HSE06+D3(BJ) predicts that trigonal NbSeS in P3̄m1 (ordering with P3̄m1 symmetry, 12% of pairs unlike) has an average DOS within approximately ±0.4 eV of the Fermi level of 0.420 states/eV per atom.
DFT (r2SCAN) predicts that orthorhombic Eu₂Rh₅B₄ in Fmmm has an average Bader charge of Eu of 1.40 e, an average Bader charge of Rh of -0.46 e and an average Bader charge of B of -0.12 e.
DFT (r2SCAN) predicts that Ba12Ir2Au5 in C2/m has a ρ_calc of 6.24 g/cc, a signed distance to the hull of all other phases (positive above) of 22 meV per atom, a cohesive energy Ec of 3.44 eV atom⁻¹ and a density of states at the Fermi level of 0.61 per eV per atom.
GW (G₀W₀@HSE06) predicts that orthorhombic HfSnO₄ in Cmmm has a calculated band-gap energy of 4.70 eV.
DFT (PBEsol) gives tetragonal Pd₇In in I4/mmm a volume of 15.1 A^3/atom.
DFT (r2SCAN) gives CaRh6Bi4 in P-6m2 a bulk modulus K of 134 GPa.
r2SCAN+rVV10 gives monoclinic C₁₃H₁₃N₃OS in P2₁ a magnitude of the S quadrupole coupling constant of 35.5 MHz and a S NQR frequency ν_NQR (highest line) of 18.9 MHz.
DFT (LDA) gives tetragonal VGeSi in I4mm (in the WGeSi lattice) a calculated band-gap energy of 0.00 eV.
HSE06 on a learned potential's paths gives Ba migration by the vacancy mechanism in BaTi4O9 in Pmmn (charge: 2, path: the easiest) a migration energy barrier of 1.28 eV.
hybrid DFT (HSE06) predicts that Y on Li's site in KLiYF5 in P21/c has a double donor level (+1/+2) above Ev of 7.37 eV, a double donor level (+1/+2) below Ec of 2.19 eV, a donor level (0/+1) above Ev of 7.97 eV, a donor level (0/+1) below Ec of 1.59 eV, an acceptor level (-1/0) above Ev of 8.91 eV and an acceptor level (-1/0) below Ec of 0.66 eV.
DFT (r2SCAN) predicts that cubic Sr₂MgSbO₆ in Fm3̄m has a wavelength of the reflectance dip of 630 nm and a dip reflectance of 1 %.
anisotropic Eliashberg theory in r2SCAN gives hexagonal V₂SiC in P6₃/mmc an anisotropic Migdal–Eliashberg critical temperature Tc calculated with r²SCAN of 0.0 K.
r2SCAN+rVV10 gives the Ti₈C₅(011̄2) (R3̄m)/Sr₃Ti₂O₇(001) (I4/mmm) interface a d_min (film–substrate) of 1.90 Å and a dipole potential step across the interface of 2.47 eV.
r2SCAN+U predicts that the (01-12) surface of V3MoO6 in R3 (ending in 2 O over VMo and, on the other side, ending in O over O and 2 V) has an average surface energy of the two slab faces of 1.38 J/m2 and an average of the principal surface stresses (mean of both faces, tension positive) of 0.3 N/m.
r2SCAN+rVV10 predicts that AmOBr in P4/nmm has a magnetization of 1.13 T and a P(EF) of 100 %.
DFT (PBEsol) gives a neutral Th interstitial in Rb2CaThSe4 in P2/m (32-atom cell) (remark: doubtful: the moment doesn't fit the electron count, so bands are partly filled on this k-mesh) a cell spin magnetic moment of 1.639 μB and a maximum site-projected spin moment of 0.158 μB.
r2SCAN+D3(BJ) gives demicheleite-(I) (BiSI) in Pnma a unit cell dimension a of 8.601 Å, a lattice parameter b of 4.173 Å and a lattice constant c of 10.39 Å. Experimentally, it has a = 8.46, b = 4.14, c = 10.15 Å (diffraction, on the paper's own axes).
DFT (r2SCAN) gives AgGeTeO6 in C2/c a separation of the two highest valence bands in the VBM spin channel of 0.04 eV.
v2-sregTM gives tetragonal ordered Sn₀.₂₅Ge₀.₇₅ in I4̄2d an average DOS within approximately ±0.2 eV of the Fermi level of 0.009 states/eV per atom.
r2SCAN+rVV10 predicts that monoclinic TlPb₂Cl₅ in P2₁/c has a me* (DOS) of 1.1 m0, a Nc at 300 K of 2.9e+19 cm⁻³, an energy offset of the second conduction band from the first of 0.08 eV, an effective mass of a hole (m*h) of 1.7 m0, a hole density-of-states effective mass of 1.6 m0 and a hole effective density of states (Nv) at 300 K of 5e+19 cm⁻³.
DFT (r2SCAN) predicts that monoclinic Sr₃GaGe₃ in C2/m has a strontium 4d density of states at the Fermi energy per eV per strontium atom of 0.26, a gallium 4s density of states at the Fermi energy per eV per gallium atom of 0.055, a gallium 4p density of states at the Fermi energy per eV per gallium atom of 0.14, a germanium 4s density of states at the Fermi energy per eV per germanium atom of 0.021 and a germanium 4p density of states at the Fermi energy per eV per germanium atom of 0.16.
DFT (r2SCAN) gives orthorhombic Sc₆MnZn₅ in Immm a Mn-site Vzz of -0.74 ×10²¹ V/m², a ηQ(Mn) of 0.85, a magnitude of the Mn quadrupole coupling constant of 5.89 MHz and a Mn NQR frequency ν_NQR (highest line) of 1.60 MHz.
DFT (LDA) gives vanadium incorporated on the Nb sublattice (site 2 of 5) in tetragonal Nb₁₄MoIn in P4/mmm (site fraction 1/28) (remark: doubtful: it includes the strain energy of another functional's geometry) an energy of substitution of 0.41 eV.
DFT (r2SCAN) predicts that monoclinic BaRuV₂O₈ in C2/m has a mean atoms-in-molecules (AIM) basin volume for Ba of 25.5 Å^3, a mean atoms-in-molecules (AIM) basin volume for Ru of 10.3 Å^3, a mean atoms-in-molecules (AIM) basin volume for V of 7.8 Å^3 and a mean atoms-in-molecules (AIM) basin volume for O of 16.1 Å^3.